[PBEsol] Ag2Al (No. 10): average DOS within approximately ±0.4 eV of the Fermi level = 0.268 states/eV per atom
[r²SCAN+U] Sr2La3Co4FeO15 (No. 160): spontaneous magnetization = 0.45 T, P(EF) = 100 %
[r²SCAN+SOC] InS (No. 139) (remark: The undoped crystal's own electrons and holes change the coefficient by 10 μV/K or more up to 10¹⁹ per cm³ at 600 K and up to 10²⁰ at 900 K, and the second set's often at heavier doping and lower temperature too. Those values, of which some even have their sign reversed, hang on the gap, and on giving electrons and holes the same relaxation time. r2SCAN usually makes a gap too narrow. HSE06 gives these bands a gap of 0.63 eV): S_undoped(300 K) with DOS scattering = 90 uV/K, S_undoped(600 K) with DOS scattering = 1 uV/K, S_undoped(900 K) with DOS scattering = -41 uV/K
[HISS+SOC] ScYInGa (No. 99): computed VBM–CBM gap = 0.00 eV
[r2SCAN] Cr2S3 (No. 167): spontaneous magnetization = 0.82 T
[optB86b-vdW] D024 ZrPd3 (P63/mmc): atomic volume = 16.0 Å3/atom [experimental value: volume = 15.74 Å³/atom (diffraction)]
[r2SCAN] BaHo2PdO5 (P4/mbm), at 600 K: cubic anharmonic force as a percentage of the harmonic force at classical thermal displacements = 21, four-phonon percentage of the total scattering rate of heat-carrying phonons = 16, percentage contribution of tunneling to thermal conductivity = 32
[r2SCAN] La2PdIrAl4 (No. 38): atomic volume = 21.3 Å3/atom